First-principles data

When LaH2Br (R-3m) (at 6 GPa) is calculated with HSE06+D3, the lowest optical phonon frequency at Γ (imaginary shown as negative) is 51.59 cm⁻¹.
We ran PBEsol on tetragonal Cu2HgSnTe4 (I-42m) and found that its lowest optical phonon frequency at Γ (imaginary shown as negative) is 36.17 cm⁻¹ and its c-axis phonon thermal conductivity κ_ph at T = 300 K is 2.516 W/m·K. In the lab, it shows a thermal conductivity of 1.1 W/(m K) (295 K, less the electrons' part, lattice part).
We ran HSE06 on monoclinic Ni2VPO7 (Cm) and found that its lowest optical phonon frequency at Γ (imaginary shown as negative) is 134.1 cm⁻¹.
We ran rVV10 on monoclinic ordered HfS1.5Se0.5 (Pm) (-0.75% biaxial strain in the (100) plane) and found that its lowest optical phonon frequency at Γ (imaginary shown as negative) is 54.34 cm⁻¹.
When tetragonal LaAgOSe (P4/nmm) (+1% uniaxial strain along [001]) is calculated with r2SCAN, the lowest optical phonon frequency at Γ (imaginary shown as negative) is 39.25 cm⁻¹, the direction-averaged optical dielectric constant is 6.701 and the polarization-averaged long-wavelength refractive index is 2.589.
We ran GFN1-xTB (tight binding) on Pb4SSe2Te (P4/mmm) and found that its lowest optical phonon frequency at Γ (imaginary shown as negative) is -142.6 cm⁻¹.
We ran PBEsol on triclinic ZnAlGaSe3Te (P1) and found that its lowest optical phonon frequency at Γ (imaginary shown as negative) is 70.28 cm⁻¹, its direction-averaged optical dielectric constant is 7.923 and its polarization-averaged long-wavelength refractive index is 2.815.
When ZrPd2Au (I4/mmm) (at 20 GPa) is calculated with EAM (force field), the lowest optical phonon frequency at Γ (imaginary shown as negative) is 116.0 cm⁻¹.